{"compound": "MgNiW2O8", "space_group": "P1, No. 1", "system": "at T = 300 K", "method": "r²SCAN+U", "lattice thermal conductivity (a) [W/(m K)]": 6.3, "lattice thermal conductivity (b) [W/(m K)]": 5.5, "lattice thermal conductivity (c) [W/(m K)]": 4.0}
{"compound": "As2Se3 (arsenic selenide)", "space_group": "C2/m, No. 12", "system": "at T = 300 K", "method": "r²SCAN+rVV10", "lattice thermal conductivity (a) [W/(m K)]": 0.65, "lattice thermal conductivity (b) [W/(m K)]": 2.4, "lattice thermal conductivity (c) [W/(m K)]": 0.99, "expt.": "As2Se3 (amorphous): thermal conductivity 0.205 W/(m K); As2Se3 (phase not stated): thermal conductivity 1.4 W/(m K) (298 K)"}
{"compound": "CaSnI4", "space_group": "C2/m, No. 12", "system": "at T = 300 K", "method": "r²SCAN+rVV10", "lattice thermal conductivity (a) [W/(m K)]": 0.57, "lattice thermal conductivity (b) [W/(m K)]": 1.5, "lattice thermal conductivity (c) [W/(m K)]": 1.2}
{"compound": "CuAu-ordered copper indium telluride", "space_group": "P-4m2, No. 115", "system": "at T = 300 K", "method": "r²SCAN+rVV10", "lattice thermal conductivity [W/(m K)]": 8.3, "isotopically pure lattice thermal conductivity [W/(m K)]": 8.4, "lattice thermal conductivity in 100 nm grains [W/(m K)]": 4.2, "lattice thermal diffusivity [mm²/s]": 6.1, "isochoric heat capacity [MJ/(m³ K)]": 1.35, "heat capacity weighted anharmonic linewidth percent of frequency": 1.5, "expt.": "CuInTe2 (I-42d): thermal conductivity 4.4 W/(m K) (polycrystal, 98% dense, 300 K, absolute steady-state method)"}
{"compound": "α-triphosphorus pentanitride", "space_group": "C2/c, No. 15", "system": "at T = 300 K", "method": "r²SCAN", "lattice thermal conductivity (a) [W/(m K)]": 12, "lattice thermal conductivity (b) [W/(m K)]": 7.1, "lattice thermal conductivity (c) [W/(m K)]": 11}
{"compound": "Ba6Mg7F26", "space_group": "Immm, No. 71", "system": "at T = 300 K", "method": "r²SCAN", "lattice thermal conductivity (a) [W/(m K)]": 1.4, "lattice thermal conductivity (b) [W/(m K)]": 1.0, "lattice thermal conductivity (c) [W/(m K)]": 0.94}
{"compound": "Na2BSO4F3", "space_group": "P-1", "system": "at 300 K", "method": "r²SCAN", "lattice thermal conductivity (a) [W/(m K)]": 0.92, "lattice thermal conductivity (b) [W/(m K)]": 1.2, "lattice thermal conductivity (c) [W/(m K)]": 1.2}
{"compound": "YAl3N4", "space_group": "Cm, No. 8", "system": "at T = 600 K", "method": "r²SCAN", "lattice thermal conductivity [W/(m K)]": 13, "isotopically pure lattice thermal conductivity [W/(m K)]": 13, "lattice thermal conductivity in 100 nm grains [W/(m K)]": 9.2, "lattice thermal diffusivity [mm²/s]": 4.1, "isochoric heat capacity [MJ/(m³ K)]": 3.04, "heat capacity weighted anharmonic linewidth percent of frequency": 1.4}
{"compound": "Y2SeS2", "space_group": "Immm, No. 71", "system": "at T = 300 K", "method": "r²SCAN+rVV10", "lattice thermal conductivity [W/(m K)]": 8.5, "isotopically pure lattice thermal conductivity [W/(m K)]": 8.6, "lattice thermal conductivity in 100 nm grains [W/(m K)]": 5.2, "lattice thermal diffusivity [mm²/s]": 6.0, "isochoric heat capacity [MJ/(m³ K)]": 1.41, "heat capacity weighted anharmonic linewidth percent of frequency": 1.4}
{"compound": "Y2MnCrO6", "space_group": "P21/c", "system": "at 300 K", "method": "r²SCAN+U", "lattice thermal conductivity [W/(m K)]": 7.5, "isotopically pure lattice thermal conductivity [W/(m K)]": 7.5, "lattice thermal conductivity in 100 nm grains [W/(m K)]": 4.9, "lattice thermal diffusivity [mm²/s]": 2.6, "isochoric heat capacity [MJ/(m³ K)]": 2.88, "heat capacity weighted anharmonic linewidth percent of frequency": 1.5}
{"compound": "AgAlSnSe4", "space_group": "I-4, No. 82", "system": "at T = 300 K", "method": "r²SCAN+rVV10", "lattice thermal conductivity (a) [W/(m K)]": 1.9, "lattice thermal conductivity (b) [W/(m K)]": 1.9, "lattice thermal conductivity (c) [W/(m K)]": 2.1}
{"compound": "ordered Cs0.25Na0.75Li3GeO4", "space_group": "I4/m, No. 87", "system": "at T = 300 K", "method": "r²SCAN", "lattice thermal conductivity [W/(m K)]": 1.4, "isotopically pure lattice thermal conductivity [W/(m K)]": 1.4, "lattice thermal conductivity in 100 nm grains [W/(m K)]": 1.2, "lattice thermal diffusivity [mm²/s]": 0.49, "isochoric heat capacity [MJ/(m³ K)]": 2.79, "heat capacity weighted anharmonic linewidth percent of frequency": 6.1}
{"compound": "MnNbVO6", "space_group": "Cm", "system": "at 300 K", "method": "r²SCAN+U", "lattice thermal conductivity [W/(m K)]": 2.4, "isotopically pure lattice thermal conductivity [W/(m K)]": 2.4, "lattice thermal conductivity in 100 nm grains [W/(m K)]": 2.1, "lattice thermal diffusivity [mm²/s]": 0.92, "isochoric heat capacity [MJ/(m³ K)]": 2.60, "heat capacity weighted anharmonic linewidth percent of frequency": 5.2}
{"compound": "LaTeCl", "space_group": "P4/nmm, No. 129", "system": "at T = 300 K", "method": "r²SCAN+rVV10", "lattice thermal conductivity [W/(m K)]": 4.2, "isotopically pure lattice thermal conductivity [W/(m K)]": 4.3, "lattice thermal conductivity in 100 nm grains [W/(m K)]": 3.3, "lattice thermal diffusivity [mm²/s]": 3.0, "isochoric heat capacity [MJ/(m³ K)]": 1.41, "heat capacity weighted anharmonic linewidth percent of frequency": 1.6}
{"compound": "Y3ScS6", "space_group": "R-3, No. 148", "system": "at T = 600 K", "method": "r²SCAN", "lattice thermal conductivity [W/(m K)]": 2.6, "isotopically pure lattice thermal conductivity [W/(m K)]": 2.6, "lattice thermal conductivity in 100 nm grains [W/(m K)]": 1.8, "lattice thermal diffusivity [mm²/s]": 1.6, "isochoric heat capacity [MJ/(m³ K)]": 1.65, "heat capacity weighted anharmonic linewidth percent of frequency": 3.0}
{"compound": "SrZnMn(PO4)2", "space_group": "P-1, No. 2", "system": "at T = 300 K", "method": "r²SCAN+U", "lattice thermal conductivity (a) [W/(m K)]": 2.4, "lattice thermal conductivity (b) [W/(m K)]": 2.1, "lattice thermal conductivity (c) [W/(m K)]": 2.2}
{"compound": "Ca3AlP3", "space_group": "Pnma, No. 62", "system": "at T = 300 K", "method": "r²SCAN", "lattice thermal conductivity (a) [W/(m K)]": 2.2, "lattice thermal conductivity (b) [W/(m K)]": 5.2, "lattice thermal conductivity (c) [W/(m K)]": 2.4}
{"compound": "SrZnSbF", "space_group": "P4/nmm, No. 129", "system": "at T = 300 K", "method": "r²SCAN", "remark": "These force constants put the top of the spectrum at 290 cm⁻¹, where frozen waves give 316, so the fit is doubtful", "lattice thermal conductivity [W/(m K)]": 2.5, "isotopically pure lattice thermal conductivity [W/(m K)]": 2.5, "lattice thermal conductivity in 100 nm grains [W/(m K)]": 1.9, "lattice thermal diffusivity [mm²/s]": 1.4, "isochoric heat capacity [MJ/(m³ K)]": 1.81, "heat capacity weighted anharmonic linewidth percent of frequency": 3.1}
{"compound": "Hf2Pt2InBi", "space_group": "I-42d, No. 122", "system": "at T = 300 K", "method": "r²SCAN", "lattice thermal conductivity [W/(m K)]": 8.6, "isotopically pure lattice thermal conductivity [W/(m K)]": 8.6, "lattice thermal conductivity in 100 nm grains [W/(m K)]": 4.7, "lattice thermal diffusivity [mm²/s]": 4.7, "isochoric heat capacity [MJ/(m³ K)]": 1.82, "heat capacity weighted anharmonic linewidth percent of frequency": 0.49}
{"compound": "Al2SnTe", "space_group": "I-42d, No. 122", "system": "at T = 300 K", "method": "r²SCAN+rVV10", "lattice thermal conductivity [W/(m K)]": 18, "isotopically pure lattice thermal conductivity [W/(m K)]": 19, "lattice thermal conductivity in 100 nm grains [W/(m K)]": 6.7, "lattice thermal diffusivity [mm²/s]": 14, "isochoric heat capacity [MJ/(m³ K)]": 1.27, "heat capacity weighted anharmonic linewidth percent of frequency": 0.70}
{"compound": "MgSn2O3", "space_group": "Pnma, No. 62", "system": "at T = 300 K", "method": "r²SCAN", "lattice thermal conductivity (a) [W/(m K)]": 2.8, "lattice thermal conductivity (b) [W/(m K)]": 6.3, "lattice thermal conductivity (c) [W/(m K)]": 2.9}
{"compound": "Zn3TeS2", "space_group": "Cc, No. 9", "system": "at T = 300 K", "method": "r²SCAN", "lattice thermal conductivity (a) [W/(m K)]": 14, "lattice thermal conductivity (b) [W/(m K)]": 13, "lattice thermal conductivity (c) [W/(m K)]": 14}
{"compound": "CaLaAgTe3", "space_group": "P21/m, No. 11", "system": "at T = 300 K", "method": "r²SCAN+rVV10", "lattice thermal conductivity (a) [W/(m K)]": 1.2, "lattice thermal conductivity (b) [W/(m K)]": 2.0, "lattice thermal conductivity (c) [W/(m K)]": 1.1}
{"compound": "BiFeSbO6", "space_group": "P312, No. 149", "system": "at T = 300 K", "method": "r²SCAN+U", "remark": "metallic, and in good metals electrons carry most of the heat; the lattice part leaves out scattering by electrons, so may be too high", "lattice thermal conductivity [W/(m K)]": 5.3, "isotopically pure lattice thermal conductivity [W/(m K)]": 5.3, "lattice thermal conductivity in 100 nm grains [W/(m K)]": 3.6, "lattice thermal diffusivity [mm²/s]": 2.0, "isochoric heat capacity [MJ/(m³ K)]": 2.62, "heat capacity weighted anharmonic linewidth percent of frequency": 2.0}
{"compound": "Ca2Al2O5 (dicalcium aluminate)", "space_group": "Ima2, No. 46", "system": "at T = 600 K", "method": "r²SCAN", "lattice thermal conductivity (a) [W/(m K)]": 3.0, "lattice thermal conductivity (b) [W/(m K)]": 3.3, "lattice thermal conductivity (c) [W/(m K)]": 3.5}
{"compound": "SnGeO4", "space_group": "Cmmm", "system": "at 300 K", "method": "r²SCAN", "lattice thermal conductivity (a) [W/(m K)]": 35, "lattice thermal conductivity (b) [W/(m K)]": 26, "lattice thermal conductivity (c) [W/(m K)]": 39}
{"compound": "chalcopyrite Ga0.5Al0.5As", "space_group": "I-42d, No. 122", "system": "at T = 300 K", "method": "r²SCAN", "lattice thermal conductivity (a) [W/(m K)]": 40, "lattice thermal conductivity (b) [W/(m K)]": 40, "lattice thermal conductivity (c) [W/(m K)]": 39, "expt.": "Ga0.5Al0.5As (alloy, F-43m): thermal conductivity 11 W/(m K) (alloy)"}
{"compound": "ZnAl2TeSe3", "space_group": "P1, No. 1", "system": "at T = 300 K", "method": "r²SCAN+rVV10", "lattice thermal conductivity (a) [W/(m K)]": 7.9, "lattice thermal conductivity (b) [W/(m K)]": 7.9, "lattice thermal conductivity (c) [W/(m K)]": 9.4}
{"compound": "MgV2O6", "space_group": "C2/c", "system": "at 300 K", "method": "r²SCAN", "lattice thermal conductivity (a) [W/(m K)]": 3.0, "lattice thermal conductivity (b) [W/(m K)]": 2.9, "lattice thermal conductivity (c) [W/(m K)]": 5.2}
{"compound": "gamma-manganese dioxide", "space_group": "C2/m, No. 12", "system": "at T = 300 K", "method": "r²SCAN+U", "lattice thermal conductivity [W/(m K)]": 59, "isotopically pure lattice thermal conductivity [W/(m K)]": 59, "lattice thermal conductivity in 100 nm grains [W/(m K)]": 29, "lattice thermal diffusivity [mm²/s]": 20, "isochoric heat capacity [MJ/(m³ K)]": 2.93, "heat capacity weighted anharmonic linewidth percent of frequency": 0.49, "expt.": "MnO2 (phase not stated): thermal conductivity 7.234 W/(m K) (298 K)"}
{"compound": "Sr2Sn3O8", "space_group": "C2/m, No. 12", "system": "at T = 600 K", "method": "r²SCAN", "lattice thermal conductivity [W/(m K)]": 4.6, "isotopically pure lattice thermal conductivity [W/(m K)]": 4.6, "lattice thermal conductivity in 100 nm grains [W/(m K)]": 3.2, "lattice thermal diffusivity [mm²/s]": 1.8, "isochoric heat capacity [MJ/(m³ K)]": 2.59, "heat capacity weighted anharmonic linewidth percent of frequency": 3.2}
{"compound": "chalcopyrite CuGaSe2", "space_group": "I-42d", "system": "at 600 K", "method": "r²SCAN", "lattice thermal conductivity [W/(m K)]": 3.6, "isotopically pure lattice thermal conductivity [W/(m K)]": 3.6, "lattice thermal conductivity in 100 nm grains [W/(m K)]": 1.8, "lattice thermal diffusivity [mm²/s]": 1.9, "isochoric heat capacity [MJ/(m³ K)]": 1.87, "heat capacity weighted anharmonic linewidth percent of frequency": 4.4}